We ran hybrid DFT (HSE06) on RbAuPuSe3 (Cmcm) and found that its calculated direct gap E_g^dir is 0.84 eV.
We ran r2SCAN0 on Li2In2GeSe6 (Cc) and found that its calculated direct gap E_g^dir is 3.15 eV. Experimentally, Li2In2GeSe6 (Cc) has a band gap of 2.3 eV (powder).
We ran hybrid DFT (HSE06) on C16H13N3O3 (R3) and found that its calculated direct gap E_g^dir is 3.81 eV and its calculated energy gap including spin-orbit interaction is 3.81 eV.
We ran hybrid DFT (HSE06) on Tl2ScInBr6 (R-3) and found that its calculated direct gap E_g^dir is 2.96 eV, its calculated energy gap including spin-orbit interaction is 2.76 eV and its calculated direct band gap with SOC is 2.85 eV.
We ran hybrid DFT (HSE06) on Na2BePH (P2_1/m) and found that its calculated direct gap E_g^dir is 2.66 eV and its calculated energy gap including spin-orbit interaction is 2.51 eV.
We ran hybrid DFT (HSE06) on RbBaSiO3(OH) (P2_1) and found that its calculated direct gap E_g^dir is 5.56 eV and its calculated energy gap including spin-orbit interaction is 5.57 eV.
When Sr3NiP2 (Pnma) is calculated with hybrid DFT (HSE06), the calculated direct gap E_g^dir is 0.56 eV, the calculated energy gap including spin-orbit interaction is 0.56 eV and the calculated direct band gap with SOC is 0.56 eV.
When K3Cr2P3S12 (P21/c) is calculated with vdW-DF-cx (remark: it relaxed far from the starting structure), the calculated direct gap E_g^dir is 1.54 eV.